## Ce<sub>5</sub>Sn<sub>3</sub> (I4/mcm)
DFT (r2SCAN) results
average volume per atom: 31 A^3/atom
measured: volume = 30.59 Å³/atom (diffraction)

## CaMg<sub>2</sub>Ti<sub>2</sub>O<sub>7</sub> (Imm2)
DFT (r2SCAN) results
average volume per atom: 11 A^3/atom

## Rb<sub>2</sub>USi<sub>3</sub>O<sub>9</sub> (P6<sub>3</sub>/m)
r²SCAN+U results
average volume per atom: 16 A^3/atom

## LiAlO<sub>2</sub> (lithium metaaluminate) (Pna2<sub>1</sub>)
AM05 results
average volume per atom: 10 A^3/atom
measured: LiAlO2 (P41212): volume = 10.52 Å³/atom (diffraction)